{"compound": "rhombohedral Na2MgMn2O6", "space_group": "R-3, #148", "method": "r²SCAN+U", "density of states effective mass for electrons [mₑ]": 6.2, "effective density of states for electrons at T = 300 K [cm⁻³]": 3.9e+20, "splitting between the lowest CB and the next like-spin CB [eV]": 0.29, "E_CBM(opposite spin) − E_CBM [eV]": 0.83, "mh* [mₑ]": 10, "mh* (DOS) [mₑ]": 10}
{"compound": "TaCu", "system": "thin film exposing the (101) face, ~10 Å slab cut parallel to {221} of the cubic parent structure, with Ni occupying the outermost Cu sites", "method": "HSE06", "calculated Eg [eV]": 0.00}
{"compound": "tetragonal CaNiSi3", "space_group": "I4mm, #107", "system": "neutral missing silicon atom (v_Si) (5-fold site), supercell of 25 atoms", "method": "MS-B86bl", "near-Fermi-level density of states (DOS, window half-width ≈ 0.4 eV) [states/eV per atom]": 0.274}
{"compound": "BeSnN2", "space_group": "I-42d", "method": "r²SCAN", "remark": "signs depend on the cell's orientation", "d14 (SHG) [pm/V]": 1.42}
{"compound": "tetragonal ordered HgGe0.5Si0.5P2", "space_group": "I-4, #82", "method": "perturbation theory (r²SCAN)", "high-frequency dielectric constant used as input to AMSET": 13.1}
{"compound": "rhombohedral magnesium orthotellurate", "space_group": "R3, #146", "system": "T = 300 K", "method": "r²SCAN", "lattice contribution to the thermal conductivity [W/mK]": 11, "isotopically pure lattice thermal conductivity [W/mK]": 12, "lattice thermal conductivity at a grain size of 100 nm [W/mK]": 6.7, "lattice heat diffusivity [mm²/s]": 4.0, "heat capacity at constant volume (Cv) [MJ/(m³ K)]": 2.82, "heat-capacity-weighted anharmonic phonon linewidth as a percentage of frequency": 1.1}
{"compound": "hexagonal LaAgSn", "space_group": "P-6m2, #187", "method": "r²SCAN", "interband imaginary permittivity ε″ at 0.5 eV": 33, "interband imaginary permittivity ε″ at 0.75 eV": 22, "interband imaginary permittivity ε″ at 1 eV": 13, "interband imaginary permittivity ε″ at 1.25 eV": 14, "interband imaginary permittivity ε″ at 1.5 eV": 26, "interband imaginary permittivity ε″ at 2 eV": 16}
{"compound": "Mg2PtIn", "space_group": "P63/mmc", "method": "r²SCAN", "worst-axis ρ0λ [×10⁻¹⁶ Ω m²]": 22.4}
{"compound": "zinc silicate-III", "system": "lithium at the zinc position (Li_Zn)", "method": "r²SCAN with HSE06 band edges", "remark": "further charges may be stable", "full width at half maximum of the emission band at 300 K for electron capture at charge 0 [eV]": 0.76}
{"compound": "monoclinic Nb2SnSe6", "space_group": "C2/m, #12", "method": "r²SCAN-L", "near-Fermi-level density of states (DOS, window half-width ≈ 0.2 eV) [states/eV per atom]": 0.505}
{"compound": "orthorhombic Cu2SnP", "space_group": "Pmmn, #59", "method": "r²SCAN", "Vzz(P) [×10²¹ V/m²]": -2.09, "asymmetry parameter of the electric field gradient at P": 0.02}
{"compound": "tetragonal HfZrBi(100) surface", "space_group": "I4mm, #107", "system": "film 11.2 angstroms in thickness", "method": "MACE-MPA-0 (machine-learned potential)", "specific surface energy [J m-2]": 1.37}
{"compound": "tetragonal Zn3P2S8", "space_group": "I-4m2, #119", "method": "r²SCAN", "atomic volume [Å3/atom]": 22.7, "observed": "Zn3P2S8 (P-4n2): volume = 21.31 Å³/atom (diffraction)"}
{"compound": "orthorhombic ScIrGe", "space_group": "Pnma, #62", "system": "valence-band holes", "method": "r²SCAN + spin-orbit coupling", "remark": "The undoped crystal's own electrons and holes change the coefficient by 10 μV/K or more up to 10²¹ per cm³ at 300 K, up to 10²¹ at 600 K and up to 10²¹ at 900 K, and the second set's often at heavier doping and lower temperature too. Those values, of which some even have their sign reversed, hang on the overlap, and on giving electrons and holes the same relaxation time. HSE06 gives these bands no gap", "thermoelectric power (TEP) at 300 K with doping of 1e+18 per cubic centimetre [uV/K]": -3, "thermoelectric power (TEP) at 300 K with doping of 1e+19 per cubic centimetre [uV/K]": -3, "thermoelectric power (TEP) at 300 K with doping of 1e+20 per cubic centimetre [uV/K]": -2, "thermoelectric power (TEP) at 300 K with doping of 1e+21 per cubic centimetre [uV/K]": 7}
{"compound": "rhombohedral RaCo3V2O8(OH)2", "space_group": "R-3m, #166", "method": "r²SCAN+U", "E above hull [meV per atom]": 0.0, "crystallographic density Dx [g/cm3]": 5.13, "SOC-corrected formation energy [eV atom⁻¹]": -2.013}
{"compound": "trigonal PbCrTcO6", "space_group": "P312, #149", "method": "r²SCAN", "site-resolved magnetic moment (Cr) [Bohr magnetons]": 2.06, "site-resolved magnetic moment (Tc) [Bohr magnetons]": 0.42}
{"compound": "KAl2(PO4)2(OH)·4H2O", "space_group": "Pba2", "method": "r²SCAN+rVV10 and r²SCAN", "maximum thickness-shear-mode (TSM) coupling coefficient k² [%]": 21.9, "highest e31,f under substrate clamping [C/m²]": 0.56, "highest figure of merit for piezoelectric energy harvesting [GPa]": 4.7}
{"compound": "orthorhombic RhIrPd", "space_group": "Pmmn, #59", "method": "r²SCAN", "real part of the dielectric function at 633 nm": -33, "imaginary part of the dielectric function at 633 nm": 31}
{"compound": "beta-gallium(II) sulfide", "space_group": "P63/mmc, #194", "method": "vdW-DF3-opt2", "enthalpy of formation [eV atom⁻¹]": -0.68, "observed": "formation enthalpy = -50 kcal/mol (298 K)"}
{"compound": "tetragonal KFe2As2", "space_group": "I4/mmm, #139", "method": "r²SCAN", "elastic constant C11 [GPa]": 75.8, "elastic constant C12 [GPa]": 21.5, "elastic constant C13 [GPa]": 21.6, "elastic constant C33 [GPa]": 50.0, "elastic constant C44 [GPa]": 19.0, "elastic constant C66 [GPa]": 35.5}
{"compound": "InAlN2", "space_group": "R3m", "system": "-1.6% biaxial strain in the (10-10) plane", "method": "HSE06", "calculated smallest valence-to-conduction band gap at the same k-point [eV]": 2.009, "observed": "Al0.5In0.5N (alloy, wurtzite, P63mc): optical gap = 2.56 eV (film, sputtered on sapphire, degenerate n-type 10^20-10^21 cm-3, Burstein-Moss shifted)"}
{"compound": "magnesite (magnesium carbonate)", "space_group": "R-3c, #167", "method": "SCAN", "modulus of elasticity in shear (isotropic) [GPa]": 74.1, "isotropic Young's modulus [GPa]": 185, "effective isotropic Poisson ratio": 0.248, "single-crystal elastic constant C11 [GPa]": 278, "single-crystal elastic constant C12 [GPa]": 78.6, "single-crystal elastic constant C13 [GPa]": 64.8, "observed": "shear modulus = 68 GPa (Voigt-Reuss-Hill average of ultrasonic constants), Young's modulus = 169.7 GPa (magnesite), Poisson's ratio = 0.247 (magnesite), C11 = 259 GPa (ultrasonic), C12 = 75.6 GPa (magnesite), C13 = 58.8 GPa (magnesite)"}
{"compound": "GaTaW8Se3S15", "space_group": "P-3m1", "method": "HSE06", "calculated minimum vertical gap between the valence and conduction bands [eV]": 1.91}
{"compound": "tetragonal ordered Ga0.25Al0.75Sb", "space_group": "I-42m, #121", "method": "r²SCAN+rVV10", "enthalpy of formation [eV atom⁻¹]": -0.23}
{"compound": "orthorhombic GeCSi6", "space_group": "Cmm2, #35", "method": "HSE06", "remark": "doubtful", "calculated smallest valence-to-conduction band gap at the same k-point [eV]": 0.446}
{"compound": "CaY2O2", "space_group": "I4/mmm", "system": "(105) surface", "method": "r²SCAN+rVV10", "specific surface energy [J m-2]": 0.84}
{"compound": "rhombohedral Na3Ce3InS8", "space_group": "R-3m, #166", "method": "r²SCAN+rVV10", "⟨q_Bader⟩(Na) [e]": 0.86, "⟨q_Bader⟩(Ce) [e]": 1.94, "⟨q_Bader⟩(In) [e]": 1.43, "⟨q_Bader⟩(S) [e]": -1.23}
{"compound": "benitoite-type BaSi4O9", "system": "missing silicon atom (v_Si), 6k site at (0.45, 0.03, 0.25)", "method": "r²SCAN with HSE06 band edges", "E_ZPL (electron capture, initial charge -1) [eV]": 3.16, "Franck–Condon shift for electron capture at charge -1 [eV]": 1.94, "average phonon energy ⟨ħω⟩ for electron trapping at a defect of charge -1 [meV]": 91, "lower-bound estimate of the Huang–Rhys parameter S for electron trapping in charge state -1": 21.3, "classical activation energy for non-radiative electron capture by a centre of charge -1 [eV]": 0.19, "Eem (radiative e⁻ capture, initial charge -1) [eV]": 1.21}
{"compound": "trigonal CsHgScCl6", "space_group": "P312, #149", "method": "r²SCAN+rVV10", "centroid of the occupied Cl 3p PDOS (E_VBM = 0) [eV]": -1.51}
{"compound": "orthorhombic ScGaAl3As5", "space_group": "Imm2, #44", "method": "PBEsol", "speed of sound (shear waves, polycrystal) [km s⁻¹]": 1.862, "Debye temperature from elastic wave velocities [K]": 218.5}
{"compound": "orthorhombic Ti2Mo3Si3", "space_group": "Ibam, #72", "method": "r²SCAN", "Vzz(Ti) [×10²¹ V/m²]": -0.59, "asymmetry parameter of the electric field gradient at Ti": 0.39, "magnitude of the Ti quadrupole coupling constant [MHz]": 3.55, "maximum titanium nuclear quadrupole resonance (NQR) frequency [MHz]": 0.749}
{"compound": "rhombohedral SrThN2", "space_group": "R-3m, #166", "method": "r²SCAN", "magnitude of the Th quadrupole coupling constant [MHz]": 2637, "maximum thorium nuclear quadrupole resonance (NQR) frequency [MHz]": 791, "Vzz(N) [×10²¹ V/m²]": 1.07, "asymmetry parameter of the electric field gradient at N": 0.00, "magnitude of the N quadrupole coupling constant [MHz]": 0.530, "maximum nitrogen nuclear quadrupole resonance (NQR) frequency [MHz]": 0.397}